[HSE06 hybrid DFT] LiScPtSn (F-43m), +3% (001) biaxial strain, out-of-plane dimension fixed: calculated band-gap energy = 0.9 eV
[r2SCAN meta-GGA] HT-TiPtGe (Pnma), (001) surface, 3.7 Å film: calculated band-gap energy = 0.0 eV
[r2SCAN meta-GGA] Y3Ni7P4 (C2/m): calculated band-gap energy = 0.0 eV
[r2SCAN+rVV10] C12H7FO3 (P-1): calculated band-gap energy = 2.8 eV
[r2SCAN+U] LiMnScCl6 (P-31c): calculated band-gap energy = 3.8 eV
[HSE06 hybrid DFT] Cs5InBr6 (C2/m): calculated band-gap energy = 4.5 eV
[HSE06 hybrid DFT] Er2FeSi2 (C2/m) (remark: 4f levels left out): calculated band-gap energy = 0.0 eV
[r2SCANh] Li5Sc4WIr4CuSn5 (I-4): calculated band-gap energy = 1.2 eV
[HSE06 hybrid DFT] Hg·NH3 (Aem2): calculated band-gap energy = 0.0 eV
[HSE06 hybrid DFT] bismuth orthophosphate (BiPO4) (P31m): calculated band-gap energy = 3.1 eV [measured: BiPO4 (P21/c): band gap = 4.49 eV (powder, diffuse reflectance)]
[r2SCAN meta-GGA] BaAu3In (I4mm): calculated band-gap energy = 0.0 eV
[HSE06 hybrid DFT] nickel monoxide (NiO) (I4/mmm), ↑↑↓: calculated band-gap energy = 3.9 eV [measured: NiO (phase not stated): band gap = 4.0 eV (bulk, approximate value)]
[HSE06 hybrid DFT] BaGe2As2 (P42mc): calculated band-gap energy = 0.7 eV
[Hartree-Fock] ScAlN2 (I41/amd), (110) in-plane biaxial strain of -1.5%: calculated band-gap energy = 9.4 eV
[HSE06 hybrid DFT] Ba3Ni(CN)3 (P63/m): calculated band-gap energy = 0.0 eV
[r2SCAN+U] manganese(II) selenite (MnSeO3) (P21/c): calculated band-gap energy = 3.8 eV
[DFT (PBEsol)] BaAg2GeS3Se (P21), (100) in-plane biaxial strain of -3%: calculated band-gap energy = 0.4 eV
[AM05] CsSbTeO6 (P312): calculated band-gap energy = 2.9 eV
[sX-LDA] CsInBiH (P3m1) (remark: doubtful: the gap is so narrow that the bands may be crossed or inverted): calculated band-gap energy = 0.1 eV
[HSE06 hybrid DFT] Ba2SrAlO (P4/mmm), keeping the Ba2SrInO lattice: calculated band-gap energy = 0.0 eV
[HSE06 hybrid DFT] Zr8OsRu (P-1), +1.6% uniaxial strain along [001]: calculated band-gap energy = 0.0 eV
[r2SCAN meta-GGA] Sc2InGa3N6 (P-3m1), keeping the Sc2InAl3N6 lattice: calculated band-gap energy = 1.9 eV
[G0W0 with spin-orbit coupling] ZnIn2Se4 (I-4): calculated band-gap energy = 2.1 eV [measured: band gap = 1.82 eV]
[HSE06 hybrid DFT] Sr2CoO2Cl2 (I4/mmm): calculated band-gap energy = 4.1 eV